First-principles data

RbAuAs₂ in C2/m was studied in hybrid DFT (HSE06), where its computed energy band gap equals 0.08 eV.

tetragonal PbWO₄ was studied in DFT-PBEsol, where its elastic stiffness constant C33 equals 95.15 GPa, its elastic stiffness constant C44 equals 23.20 GPa, its Hill-averaged Poisson ratio equals 0.349, its polycrystalline longitudinal sound velocity equals 3.566 km/s, its isotropic aggregate V_S equals 1.719 km/s and its Debye temperature Θ_D from the average sound velocity equals 234.2 K.

C15 HfZn₂ was studied in r2SCAN+rVV10, where its computed energy band gap equals 0.00 eV. Measurements on it find a band gap of 0 eV (cubic Laves, MgCu2 type, a metal, no gap).

CoIn₃ in P4₂/mnm was studied in DFT (r2SCAN), where its E_f equals -0.01 eV per atom.

Within DFT (r2SCAN), bct In (external pressure of 0.5 GPa) is found to have a ρ(300 K) of 9.5 μΩ·cm. Measurements on In (I4/mmm) at ambient pressure find a resistivity of 8.77 μΩ cm (295 K).

The (111) facet of L12 Ni₃Mn (thickness t = 4.0 Å) was studied in DFT-PBEsol, where its total magnetic moment per atom equals 1.41 μB per atom.

Within MACE-MPA-0 (machine-learned potential), SrGe₂ in P6/mmm is found to have an E_f of -0.44 eV per atom.

Within DFT (LDA), Sb2O3 in Fd-3m is found to have a computed lowest direct band-gap energy E_dir of 3.405 eV. Measurements on Sb2O3 (Pccn) find an optical gap of 3.32 eV (taking the transition as direct, at an unstated temperature, by diffuse reflectance, on a powder).

Au2Ni2Pd2InGe in P3m1 was studied in LAK (remark: doubtful), where its DOS within ~0.4 eV of E_F equals 0.686 states/eV per atom.

SrP in P-62m was studied in hybrid DFT (HSE06), where its computed energy band gap equals 1.20 eV.

UFeSi₂ in P2₁/m (nonmagnetic calculation) was studied in DFT (r2SCAN), where its E_f equals -0.31 eV per atom.

Bi3O2SBr3 in P4mm was studied in r2SCAN+rVV10, where its total magnetic moment per atom equals 0.00 μB per atom.